| Crystal | Symmetry | Method | Remark | Result | lab value |
|---|---|---|---|---|---|
| RbMg(CO₃)F | P6̄2m | r2SCAN | - | slope of E_g versus pressure 67.1 meV/GPa; calculated V(dE_g/dV) -4.65 eV; calculated hydrostatic deformation potential of the lowest direct gap (dE/d ln V) -4.75 eV; bulk modulus of elasticity 69.3 GPa | - |
| Na₂MnGeO₄ | Pc | r2SCAN+U | - | slope of E_g versus pressure 5.5 meV/GPa; calculated V(dE_g/dV) -0.40 eV; calculated hydrostatic deformation potential of the lowest direct gap (dE/d ln V) -0.40 eV; volume dependence of the magnetic moment, ∂ln m/∂ln V 0.02; bulk modulus of elasticity 72.7 GPa | - |
| BiPaS₄ | C2/m | r2SCAN+rVV10 | - | slope of E_g versus pressure -68.5 meV/GPa; calculated V(dE_g/dV) 1.57 eV; calculated hydrostatic deformation potential of the lowest direct gap (dE/d ln V) 1.32 eV; bulk modulus of elasticity 22.9 GPa | - |
| CsReO2Cl4 | P21/c | r2SCAN | - | slope of E_g versus pressure -53.8 meV/GPa; calculated V(dE_g/dV) 0.46 eV; calculated hydrostatic deformation potential of the lowest direct gap (dE/d ln V) 0.32 eV; bulk modulus of elasticity 8.5 GPa | - |
| MgTiF₆ | R3̄ | r2SCAN | - | slope of E_g versus pressure 167 meV/GPa; calculated V(dE_g/dV) -2.18 eV; calculated hydrostatic deformation potential of the lowest direct gap (dE/d ln V) -2.34 eV; bulk modulus of elasticity 13.0 GPa | - |
| NaReO4 | I41/a | r2SCAN | - | slope of E_g versus pressure -70.7 meV/GPa; calculated V(dE_g/dV) 2.29 eV; calculated hydrostatic deformation potential of the lowest direct gap (dE/d ln V) 2.29 eV; bulk modulus of elasticity 32.3 GPa | - |
| RbPdF₅ | Imma | r2SCAN | - | slope of E_g versus pressure 20.2 meV/GPa; calculated V(dE_g/dV) -0.58 eV; calculated hydrostatic deformation potential of the lowest direct gap (dE/d ln V) -0.58 eV; bulk modulus of elasticity 28.5 GPa | - |
| ZnVSiO₅ | P1̄ | r2SCAN+U | - | slope of E_g versus pressure -14.1 meV/GPa; calculated V(dE_g/dV) 1.82 eV; calculated hydrostatic deformation potential of the lowest direct gap (dE/d ln V) 1.12 eV; volume dependence of the magnetic moment, ∂ln m/∂ln V 0.47; bulk modulus of elasticity 129 GPa | - |
| CsNaFe₂I₈ | P3̄ | r2SCAN+U+rVV10 | - | slope of E_g versus pressure -78.0 meV/GPa; calculated V(dE_g/dV) 0.95 eV; calculated hydrostatic deformation potential of the lowest direct gap (dE/d ln V) 0.92 eV; volume dependence of the magnetic moment, ∂ln m/∂ln V 0.08; bulk modulus of elasticity 12.2 GPa | - |
| ZnBeTe₂ | Pna2₁ | r2SCAN+rVV10 | - | slope of E_g versus pressure -26.4 meV/GPa; calculated V(dE_g/dV) 1.48 eV; calculated hydrostatic deformation potential of the lowest direct gap (dE/d ln V) 1.48 eV; bulk modulus of elasticity 56.2 GPa | - |
| LaGeBO₅ | P3₁ | r2SCAN | - | slope of E_g versus pressure 26.3 meV/GPa; calculated V(dE_g/dV) -3.73 eV; calculated hydrostatic deformation potential of the lowest direct gap (dE/d ln V) -3.41 eV; bulk modulus of elasticity 142 GPa | - |
| TbCrTeO₆ | P3̄1c | r2SCAN+U | 4f levels left out; 4f moments left out | slope of E_g versus pressure 20.4 meV/GPa; calculated V(dE_g/dV) -3.26 eV; volume dependence of the magnetic moment, ∂ln m/∂ln V 0.12; bulk modulus of elasticity 160 GPa | - |
| WO₃ | Pnma | r2SCAN | - | slope of E_g versus pressure 164 meV/GPa; calculated V(dE_g/dV) -7.27 eV; calculated hydrostatic deformation potential of the lowest direct gap (dE/d ln V) -7.63 eV; bulk modulus of elasticity 44.4 GPa | WO3 (P21/c): bulk modulus = 27 GPa |
| LiSr₂TcN₄ | P2₁/m | r2SCAN | - | slope of E_g versus pressure -3.9 meV/GPa; calculated V(dE_g/dV) 0.32 eV; calculated hydrostatic deformation potential of the lowest direct gap (dE/d ln V) -0.07 eV; bulk modulus of elasticity 81.0 GPa | - |
| Cu₂HgI₄ | P4̄2m | r2SCAN+rVV10 | - | slope of E_g versus pressure 42.3 meV/GPa; calculated V(dE_g/dV) -1.11 eV; calculated hydrostatic deformation potential of the lowest direct gap (dE/d ln V) -0.69 eV; bulk modulus of elasticity 26.3 GPa | - |
| Mg5ZnN4 | Pmmn | r2SCAN | - | slope of E_g versus pressure 34.9 meV/GPa; calculated V(dE_g/dV) -4.27 eV; calculated hydrostatic deformation potential of the lowest direct gap (dE/d ln V) -4.67 eV; bulk modulus of elasticity 122 GPa | - |
| Ba₃LaInS₆ | R3̄c | r2SCAN+rVV10 | - | slope of E_g versus pressure 56.0 meV/GPa; calculated V(dE_g/dV) -2.95 eV; calculated hydrostatic deformation potential of the lowest direct gap (dE/d ln V) -2.85 eV; bulk modulus of elasticity 52.7 GPa | - |
| La3CrN5 | I4/mcm | r2SCAN | - | slope of E_g versus pressure -10.8 meV/GPa; calculated V(dE_g/dV) 1.51 eV; calculated hydrostatic deformation potential of the lowest direct gap (dE/d ln V) 1.89 eV; bulk modulus of elasticity 140 GPa | - |
| LaGaSe₂ | Pmc2₁ | r2SCAN+rVV10 | - | slope of E_g versus pressure -23.2 meV/GPa; calculated V(dE_g/dV) 1.50 eV; calculated hydrostatic deformation potential of the lowest direct gap (dE/d ln V) 0.81 eV; bulk modulus of elasticity 64.6 GPa | - |
| Zn₄Si₂O₇(OH)₂·H₂O | Imm2 | r2SCAN | - | slope of E_g versus pressure 24.7 meV/GPa; calculated V(dE_g/dV) -2.08 eV; calculated hydrostatic deformation potential of the lowest direct gap (dE/d ln V) -2.01 eV; bulk modulus of elasticity 84.4 GPa | bulk modulus = 70 GPa (hemimorphite, isothermal, pressure derivative fixed at 4, X-ray diffraction) |
| Ba₄CeMn₃O₁₂ | R3̄m | r2SCAN+U | - | slope of E_g versus pressure 38.7 meV/GPa; calculated V(dE_g/dV) -4.81 eV; calculated hydrostatic deformation potential of the lowest direct gap (dE/d ln V) -4.81 eV; volume dependence of the magnetic moment, ∂ln m/∂ln V 0.36; bulk modulus of elasticity 124 GPa | - |
| CsLuP₂Se₇ | C2 | r2SCAN+rVV10 | - | slope of E_g versus pressure -44.1 meV/GPa; calculated V(dE_g/dV) 0.76 eV; calculated hydrostatic deformation potential of the lowest direct gap (dE/d ln V) 0.76 eV; bulk modulus of elasticity 17.2 GPa | - |
| Ba₂GeP₂ | P2₁/c | r2SCAN+rVV10 | - | slope of E_g versus pressure -8.5 meV/GPa; calculated V(dE_g/dV) 0.36 eV; calculated hydrostatic deformation potential of the lowest direct gap (dE/d ln V) 0.44 eV; bulk modulus of elasticity 41.9 GPa | - |
| MgAl(HPO₄)(PO₄)·2H₂O | P2₁ | r2SCAN | - | slope of E_g versus pressure 96.7 meV/GPa; calculated V(dE_g/dV) -4.10 eV; calculated hydrostatic deformation potential of the lowest direct gap (dE/d ln V) -3.59 eV; bulk modulus of elasticity 42.4 GPa | - |
| monoclinic Eu₂O₃ | - | r2SCAN | - | slope of E_g versus pressure 18.9 meV/GPa; calculated V(dE_g/dV) -2.19 eV; calculated hydrostatic deformation potential of the lowest direct gap (dE/d ln V) -1.71 eV; volume dependence of the magnetic moment, ∂ln m/∂ln V 0.11; bulk modulus of elasticity 116 GPa | bulk modulus = 140 GPa (powder, pressure-volume equation of state) |
| BaPtF₆ | R3̄ | r2SCAN | - | slope of E_g versus pressure 22.4 meV/GPa; calculated V(dE_g/dV) -1.00 eV; calculated hydrostatic deformation potential of the lowest direct gap (dE/d ln V) -1.12 eV; bulk modulus of elasticity 44.5 GPa | - |
| MgAl₂Te₄ | I4̄ | r2SCAN+rVV10 | - | slope of E_g versus pressure -72.3 meV/GPa; calculated V(dE_g/dV) 2.30 eV; bulk modulus of elasticity 31.8 GPa | - |
| Y₃Ag₃HfTe₈ | R3̄m | r2SCAN+rVV10 | - | slope of E_g versus pressure -58.2 meV/GPa; calculated V(dE_g/dV) 2.75 eV; calculated hydrostatic deformation potential of the lowest direct gap (dE/d ln V) 2.50 eV; bulk modulus of elasticity 47.3 GPa | - |
| CaZrWO₆ | P3̄1c | r2SCAN | - | slope of E_g versus pressure 11.4 meV/GPa; calculated V(dE_g/dV) -1.06 eV; calculated hydrostatic deformation potential of the lowest direct gap (dE/d ln V) -0.43 eV; bulk modulus of elasticity 93.3 GPa | - |
| La₃Ga₅GeO₁₄ | P321 | r2SCAN | - | slope of E_g versus pressure 38.1 meV/GPa; calculated V(dE_g/dV) -5.58 eV; calculated hydrostatic deformation potential of the lowest direct gap (dE/d ln V) -5.27 eV; bulk modulus of elasticity 146 GPa | - |
| Mn(CO3)2 | P21/c | r2SCAN+U | - | slope of E_g versus pressure 36.9 meV/GPa; calculated V(dE_g/dV) -1.47 eV; calculated hydrostatic deformation potential of the lowest direct gap (dE/d ln V) -1.56 eV; volume dependence of the magnetic moment, ∂ln m/∂ln V 0.26; bulk modulus of elasticity 39.9 GPa | - |
| Rb₂CaMgSb₂ | P4̄m2 | r2SCAN+rVV10 | - | slope of E_g versus pressure 125 meV/GPa; calculated V(dE_g/dV) -2.84 eV; calculated hydrostatic deformation potential of the lowest direct gap (dE/d ln V) -3.13 eV; bulk modulus of elasticity 22.7 GPa | - |